Simulation summary

When Zr₅ZnSi₃ [No. 193] is calculated with r²SCAN, the avg. Bader charge (Zr) is 1.22 e, the avg. Bader charge (Zn) is -0.83 e and the avg. Bader charge (Si) is -1.75 e.
When Rh3Bi2S2 [C2/m] is calculated with r²SCAN, the Rh 4d orbital occupancy per atom is 8.2, the rhodium 4d band centre (filled states only, Fermi level at zero) is -2.71 eV, the Bi 6s orbital occupancy per atom is 1.9, the bismuth 6s band centre (filled states only, Fermi level at zero) is -11.18 eV, the Bi 6p orbital occupancy per atom is 2.8 and the bismuth 6p band centre (filled states only, Fermi level at zero) is -3.55 eV.
We ran r2SCAN+D3(BJ) on ordered MoS₀.₅SeTe₀.₅ [No. 160] (+1.2% isotropic strain within the (0001) plane) and found that its lowest zone-centre optic mode frequency (negative when imaginary) is 27.73 cm-1.
We ran r2SCAN-L on V₆PdSb [No. 200] (remark: doubtful: it includes the strain energy of another functional's geometry) and found that its ΔHf is -0.1 eV per atom.
When Re2O7 [P21/m] is calculated with r²SCAN, the total magnetic moment per atom is 0.0 Bohr magnetons per atom.
When Nb₃S₄ [No. 176] is calculated with r²SCAN, the ρλ figure of merit along the worst transport axis is 108 ×10⁻¹⁶ Ω m².
When arsenopyrite-type FeSbS is calculated with r²SCAN, the volume per atom is 16 A^3/atom. When FeSbS (P21/c) is measured, the volume is 16.59 Å³/atom (diffraction).
When Y₂NiRu [No. 123] is calculated with r²SCAN, the shortest Y–Ni bond length is 2.93 Å and the shortest Y–Ru bond length is 2.93 Å.